revTPSS run on Ir3NiCu2 in P4mm, on the lattice of Co3NiCu2 finished: calculated band gap = 0.00 eV
HSE06 hybrid DFT run on Mg14ZnMnO16 in P4/mmm finished: calculated band gap = 3.90 eV
HSE06 hybrid DFT run on ordered Rb1.5K0.5CuSb in Pm, monoclinic finished: calculated band gap = 1.83 eV
HSE06 hybrid DFT run on Fe1 Sn1 in C2/m, monoclinic finished: calculated band gap = 0.00 eV [expt.: Fe1 Sn1 (P6/mmm): band gap 0 eV (metallic, no gap)]
HSE06 hybrid DFT run on Al5 Co2 Ni1 Pt2 in Amm2, orthorhombic finished: calculated band gap = 0.00 eV
r²SCAN+rVV10 run on Cs2HgGeTe4 in Fddd finished: calculated band gap = 0.80 eV
HSE06 hybrid DFT run on ZnGa2SeTe3 in P1, P1 order with 50% unlike pairs finished: calculated band gap = 1.85 eV
evGW0@r²SCAN run on ordered K1.5Rb0.5GeAs2 in Cm, monoclinic finished: calculated band gap = 2.04 eV
HSE06 hybrid DFT run on CuGeF6 in P-1 finished: calculated band gap = 4.49 eV
r²SCAN+rVV10 run on Bi1 In2 Zn1 in R3m, rhombohedral finished: calculated band gap = 0.00 eV
DD-r²SCANH with spin-orbit coupling run on Sr2Zr7O16 in R-3 finished: calculated band gap = 6.54 eV
r2SCAN meta-GGA run on beta-TaNO in P21/c, +0.8% biaxial strain in the (010) plane finished: calculated band gap = 2.36 eV [expt.: unstrained TaNO (P21/c): optical gap 2.4 eV (at an unstated temperature, by diffuse reflectance)]
HSE06 hybrid DFT run on Bi1 Na3 Se4 in I-42m, tetragonal finished: calculated band gap = 1.74 eV
HSE06 hybrid DFT run on BaSrMnZn2As2O2 in I4mm, -0.5% biaxial strain in the (001) plane finished: calculated band gap = 0.00 eV
MS-PBEl run on W8AlC3 in P422 finished: calculated band gap = 0.00 eV
HSE06 hybrid DFT run on ordered Cs0.5K0.5As in Amm2, orthorhombic finished: calculated band gap = 0.00 eV
r2SCAN meta-GGA run on tetragonal SrHfO3 in I4/mcm finished: calculated band gap = 4.70 eV [expt.: SrHfO3 (cubic perovskite, Pm-3m): band gap 6.1 eV]
r²SCAN0 run on wurtz-stannite AgCd2GaS4 finished: calculated band gap = 3.22 eV [expt.: band gap 2.15 eV (300 K)]
r2SCAN meta-GGA run on Cs1 I3 O13 V2 in Ima2, orthorhombic finished: calculated band gap = 1.78 eV
HSE06 hybrid DFT run on Y2NiO4 in I4/mmm finished: calculated band gap = 2.71 eV
DFT-LDA run on ordered CrSe1.25S0.75 in Cm, monoclinic finished: calculated band gap = 0.32 eV
GW (G0W0@HSE06) run on Bi2 O4 Sr1 in R-3m, rhombohedral, +3% uniaxial strain along [11-20] finished: calculated band gap = 3.44 eV
HSE06 hybrid DFT run on ordered InTe0.5S0.5 in Pmn21, orthorhombic, +1.2% uniaxial strain along [001] (remark: doubtful: the k-points may have missed a band edge, or a crossing of bands) finished: calculated band gap = 1.13 eV
HSE06+D3 run on C10H5F5Fe in P21/m finished: calculated band gap = 4.73 eV
HSE06 hybrid DFT run on Ag1 Ni1 O4 Pd1 in Imma, orthorhombic finished: calculated band gap = 0.60 eV
HSE06 hybrid DFT run on Ca6Cu3N5 in P42mc finished: calculated band gap = 1.95 eV
GW (G0W0@r²SCAN) run on Cd6 S1 Te5 in P3m1, trigonal, start: r²SCAN finished: calculated band gap = 1.40 eV
HSE06 hybrid DFT run on triclinic NiV2O6 finished: calculated band gap = 3.57 eV
HSE06 hybrid DFT run on Gd1 Ru2 Sb1 in Fm-3m, cubic finished: calculated band gap = 0.23 eV
HSE06 hybrid DFT run on InB3N2Sb2 in P-4m2 finished: calculated band gap = 0.00 eV
BEEF-vdW run on LiSc2BiO6 in R3 finished: calculated band gap = 1.82 eV
HSE06+D3 run on ScInSe3 in Cmc21 finished: calculated band gap = 1.26 eV